P-3m1 CaMg2As2(0001) on Fm-3m ZrO2(111) by r2SCAN+rVV10 -> interface separation energy 0.748 J m⁻², shortest distance across the interface 1.99 Å, dipole potential step across the interface 0.0640 eV
Ba3Y3ScSe8 [R-3m] by r2SCAN+rVV10 -> electric field gradient Vzz at Sc 0.06 ×10²¹ V/m², electric field gradient asymmetry η at the scandium nucleus 0.00, magnitude of the Sc quadrupole coupling constant 0.328 MHz, highest Sc NQR frequency 0.070 MHz
BaAl4O7 [C2/c], holes by r2SCAN with spin–orbit coupling -> max. power factor/τ (T = 300 K) 15 ×10¹⁰ W/(m K² s), max. power factor/τ (T = 600 K) 20 ×10¹⁰ W/(m K² s), max. power factor/τ (T = 900 K) 24 ×10¹⁰ W/(m K² s)
NdBrF2 [P21/m] by HSE (remark: 4f levels left out) -> calculated direct band gap 5.64 eV
Pd(AsF6)2 [P-1], conduction-band electrons by HSE06 with spin–orbit coupling (remark: The electrons are so heavy that they may hop rather than move in bands, which the calculation assumes) -> max. power factor/τ (T = 300 K) 12 ×10¹⁰ W/(m K² s), max. power factor/τ (T = 600 K) 15 ×10¹⁰ W/(m K² s), max. power factor/τ (T = 900 K) 15 ×10¹⁰ W/(m K² s)
GaAl3P3As, film with its surfaces parallel to the (11-20) planes, about 10 Å thick (on the ordered crystal's own axes) by HISS+SOC -> calculated minimum direct band gap 2.743 eV
MgZr2Rh [P4mm], at 6 GPa by HSE -> lowest Γ-point phonon frequency excluding acoustic modes (imaginary reported as negative) 137.7 1/cm
A15 Ta3Au, -1% biaxial strain in the (001) plane by r²SCAN -> mass per unit volume 17.62 g cm⁻³, mean nearest-neighbor separation 2.662 Å, shortest Au–neighbor distance in the first coordination shell 2.886 Å, longest Au–neighbour distance in the first coordination sphere 2.919 Å, perpendicular strain ε⊥ along the (001) normal 0.585 %
Ba2Ag3Ga4Sn [P-4m2] by r²SCAN -> elastic constant C11 84.4 GPa, elastic constant C12 32.0 GPa, elastic constant C13 45.0 GPa, elastic constant C33 79.1 GPa, elastic constant C44 32.5 GPa, elastic constant C66 19.4 GPa
Fe2ZrO5 [Cmcm] by r2SCAN+U -> magnetic moment 0.00 μB/atom
Rb2KNpCl6 [P21/c] by r2SCAN+U -> normalized first moment of the occupied Np 5f projected density of states about the VBM -0.27 eV, occupation n_3p per Cl atom 5.6, normalized first moment of the occupied Cl 3p projected density of states about the VBM -3.08 eV
Zr4Nb2Au3C3 [C2/c] by r²SCAN -> formation energy from the elements -0.69 eV per atom
CaScNi2Al4 [Amm2] by r²SCAN -> elastic constant C44 54.2 GPa, elastic constant C55 57.8 GPa, elastic constant C66 98.8 GPa
SrTiO3(110) (Pm-3m) grown on ZnSe(110) (F-43m) by r2SCAN+rVV10 with HSE06 band edges -> valence-band offset (SrTiO3 minus ZnSe) -2.52 eV, conduction-band offset (SrTiO3 minus ZnSe) -1.53 eV
ordered Si0.5Ge0.5 [F-43m], interstitial Hf (Hf(i)) diffusion, ordered zinc-blende, singly positive, unpaired electrons: 3 by r²SCAN (remark: If the spin changes on the way, to 1 unpaired electrons, the barrier in r2SCAN could be as low as 1.88 eV; If the spin changes on the way, to 1 unpaired electrons, the barrier in HSE06 could be as low as 1.95 eV) -> energy barrier for three-dimensional migration 2.15 eV
Ba5Rh2Au2 [Cmce] by r²SCAN -> intraband plasma frequency 1.58 eV, rms Fermi velocity ⟨v_F²⟩^(1/2) 2.08 ×10⁵ m/s, interconnect figure of merit ρλ 44.4 ×10⁻¹⁶ Ω m², lowest free-carrier plasma energy 1.44 eV, maximum plasma frequency 1.72 eV, resistivity–mean free path product along the best axis 38.7 ×10⁻¹⁶ Ω m²
Mn15O20Br6 [Fm-3m] by r2SCAN+U -> average on-site IFC (Mn) 303 N/m, average on-site IFC (O) 226 N/m, average on-site IFC (Br) 66 N/m
AuAsTe [Ima2] by r2SCAN+rVV10 -> ⟨q_Bader⟩(Au) -0.22 e, ⟨q_Bader⟩(As) 0.11 e, ⟨q_Bader⟩(Te) 0.11 e
Ag5Au2Al [Pbam] by r²SCAN -> nearest-neighbour bond length d(Au–Al) 2.71 Å, dNN(Ag–Ag) 2.82 Å
TaV2Te6 [C2/m] by r2SCAN+rVV10 -> magnetic moment 0.00 μB/atom
molybdenum trioxide [Pna21], Cu(i) center, in the growth that favours it most by r2SCAN with HSE06 band edges (remark: further charges may be stable) -> formation energy in the +3 charge state with the Fermi level at the valence band maximum -5.25 eV, formation energy in the +2 charge state with the Fermi level at the valence band maximum -3.58 eV, formation energy in the +1 charge state with the Fermi level at the valence band maximum -1.68 eV
KRb5Ag2Br4 [C2/m] by HSE -> CBM effective mass 0.62 mₑ
calcium pyrovanadate [C2/m] by r2SCAN+D3(BJ) -> calculated band gap 3.62 eV; vs measured: Ca2V2O7 (P-1): band gap 2.67 eV (powder, UV-visible absorption edge)
Ti2Cu2Zn [Cmmm] by r²SCAN -> bandwidth of hyperbolic dispersion 0.00 eV, mean imaginary part of the interband dielectric function from 800 to 2500 nm 39